1. Ca2AuP (P2_1/m): DFT (r2SCAN) average Bader volume of Ca 14.0 Å3, average Bader volume of Au 33.3 Å3, average Bader volume of P 33.3 Å3
2. PtPd3 (R-3m): EAM (force field) lowest zone-center optical phonon frequency (negative if imaginary) 58.52 1/cm
3. InWO4 (Cmmm): hybrid DFT (HSE06) ε∞ 4.77, real part of the refractive index 2.18, birefringence magnitude 0.285, below-gap reflectance 0.138, high-frequency polarizability α∞ 9.66 Å³ per formula unit
4. Cs2MgZn2S4 (C2/m): r2SCAN + spin-orbit coupling valence-band spin splitting 0.00 meV, valence-band spin-splitting coefficient α 0.00 eV Å, SOC-induced conduction-band spin splitting 0.00 meV, conduction-band spin-splitting constant α 0.00 eV Å
5. Lu3Ga5O12 (Ia-3d), Mg on Ga's site, site 16a at 0 0 0: r2SCAN with HSE06 band edges (remark: further charges may be stable) number of unpaired electrons in the 0 charge state 1, number of unpaired electrons in the -1 charge state 0.00
6. Bi2WO6 (Aea2), gap: HSE06, wavelength: 589, thickness: 500: r2SCAN with spin-orbit coupling, by independent particles and with the shift to HSE06's gap, at long wavelengths long-wavelength refractive index (IPA + SOC) 2.37, zero-frequency IPA birefringence including spin–orbit interaction 0.039
7. ScZr2AlN (P4/mmm): DFT (r2SCAN) mean imaginary part of the interband dielectric function from 800 to 2500 nm 19
8. Pt5Au (P-62m), on the lattice of Pt5Cu: DFT (r2SCAN) near-Fermi-level density of states (DOS, window half-width ≈ 0.2 eV) 1.552 states/eV per atom, directionally averaged bare plasma frequency 6.073 eV, Drude plasma energy ħω_p along the c axis 5.552 eV, (ρλ)_avg over directions 5.695 10⁻¹⁶ Ω m², ab-plane ρ × λ 5.469 10⁻¹⁶ Ω m², product of resistivity and electron mean free path along the c direction 6.207 10⁻¹⁶ Ω m²
9. Ba2SmUO6 (I4/m): r2SCAN+U net moment of the non-4f electrons 0.00 μB per formula unit
10. VMn2As (Fm-3m): DFT (r2SCAN) net magnetization 0.87 T, spin polarisation P(EF) -71 %
11. C6H5NS4 (P2_1/c): r2SCAN+rVV10 n(C 2p) per atom summed over filled states 2.7, centroid of the occupied C 2p PDOS (E_VBM = 0) -5.68 eV, n(H 1s) per atom summed over filled states 0.6, centroid of the occupied H 1s PDOS (E_VBM = 0) -6.32 eV, n(N 2p) per atom summed over filled states 3.5, centroid of the occupied N 2p PDOS (E_VBM = 0) -3.87 eV
12. alpha-Al2O3 (R-3c), zirconium–lanthanum complex (Zr_Al–La_Al): PBE0 (3+/2+) triple donor level above the valence band 0.45 eV, (2+/+) double donor level above the valence band 0.85 eV, (+/0) donor level above the valence band 6.51 eV, (0/-) acceptor level above the valence band 7.40 eV
13. C19H16N2O2 (P-1): r2SCAN+rVV10 formation enthalpy -0.07 eV atom⁻¹
14. MoNi3 (Pmmn): DFT (r2SCAN) Ni–Ni nearest-neighbor distance 2.47 Å, closest Mo–Ni contact distance 2.49 Å
15. AgAlO2 (Pna21), +1.5% uniaxial strain along [001]: DFT (PBEsol) lowest zone-center optical phonon frequency (negative if imaginary) 47.38 1/cm
16. Au4InGe (C2/m): DFT (r2SCAN) spectral width of the hyperbolic regime 0.00 eV, mean imaginary part of the interband dielectric function from 800 to 2500 nm 57
17. Mg3Sc4Al (P4/mmm): MACE-MPA-0 (machine-learned potential) lowest zone-center optical phonon frequency (negative if imaginary) 93.42 1/cm
18. Ba4SeS3 (Cmmm), fluorine-on-selenium substitution (F_Se), in the growth that favours it most: r2SCAN+rVV10 with HSE06 band edges (remark: further charges may be stable) defect formation energy at the valence band maximum (q = +1) -2.27 eV, defect formation energy at the valence band maximum (q = 0) 0.69 eV
19. Hf2ZrSn2Se10 (P-3m1): r2SCAN+D3(BJ) computed Eg (direct) 1.295 eV
20. Ba5AsI5 (C2/m): r2SCAN+rVV10 plasma frequency 2.50 eV, root mean square (RMS) electron velocity on the Fermi surface 4.86 ×10⁵ m/s, ρ0 × λ 39.8 ×10⁻¹⁶ Ω m², minimum unscreened plasma frequency 1.82 eV, plasma frequency along the direction where it is highest 2.99 eV, ρ × λ (best axis) 28.9 ×10⁻¹⁶ Ω m²
21. FeVAsO6 (P4_2nm): r2SCAN+U phonon cutoff frequency 810 1/cm, mean vibrational frequency 418 1/cm, Debye temperature from the mean phonon frequency 802 K, maximum phonon gap width Δω_max 0 1/cm, zero-point vibrational energy 77.7 meV per atom, specific heat cv at 298 K 0.574 J/(g K)
22. C12H15NOS (P-1): r2SCAN+rVV10 Vzz at the O nucleus -15.4 ×10²¹ V/m², (Vxx − Vyy)/Vzz at the O site 0.15, O quadrupolar coupling constant CQ (absolute value) 9.54 MHz, frequency of the uppermost O NQR line 2.85 MHz, Vzz at the N nucleus -6.36 ×10²¹ V/m², (Vxx − Vyy)/Vzz at the N site 0.61
23. NaLaGa4S8 (Fddd), magnesium-on-sodium substitution (Mg_Na), in the growth that favours it most: r2SCAN with HSE06 band edges defect formation energy at the valence band maximum (q = +1) -1.01 eV, defect formation energy at the valence band maximum (q = 0) 2.12 eV
24. orthorhombic perovskite SrPbO3, n-type conduction: HSE06 + spin-orbit coupling Seebeck coefficient α for a doping density of 1e+18/cm³ at 600 K -480 uV/K, Seebeck coefficient α for a doping density of 1e+19/cm³ at 600 K -285 uV/K, Seebeck coefficient α for a doping density of 1e+20/cm³ at 600 K -115 uV/K
25. TiP3N6 (P-62c): r2SCAN+rVV10 formation enthalpy -0.49 eV atom⁻¹
26. Ta3Sn (Cmmm): DFT (PBEsol) c 3.693 Å, D_calc 15.11 g/cc, mean nearest-neighbor separation 2.886 Å, average bond length from Sn to its 12 closest atoms 2.970 Å
27. C22H14F2 (P-1): r2SCAN+rVV10 energy above the ground-state hull 194 meV per atom, crystal binding energy relative to isolated atoms 5.46 eV atom⁻¹, D_calc 1.44 g/cc
28. Ca3OsN3 (P6_3/m): DFT (r2SCAN) plasma frequency 0.89 eV, root mean square (RMS) electron velocity on the Fermi surface 1.59 ×10⁵ m/s, ρ0 × λ 122 ×10⁻¹⁶ Ω m², minimum unscreened plasma frequency 0.66 eV, plasma frequency along the direction where it is highest 0.98 eV, ρ × λ (best axis) 112 ×10⁻¹⁶ Ω m²
29. Hf2ZrN4 (Cmcm), 4f7/2 core orbital of hafnium: hybrid DFT (HSE06) binding energy EB (E_VBM = 0) 14.13 eV
30. Mg3ZnSe4 (Cm): DFT (r2SCAN) V/N 25.4 Å³ per atom
31. Cs2SiF6 (Fm-3m): hybrid DFT (HSE06) V/N 20.2 Å³ per atom; vs measured: volume 19.52 Å³/atom (diffraction)
32. Sc4Mg5Pd2 (P2/m): DFT (r2SCAN) (remark: metallic, and in good metals electrons carry most of the heat) K/G 2.38, vl 4.85 km s⁻¹, shear sound velocity 2.52 km s⁻¹, mean acoustic wave velocity 2.82 km s⁻¹, Debye temperature θD 299 K, minimal lattice thermal conductivity (k_min) 0.70 W/(m K)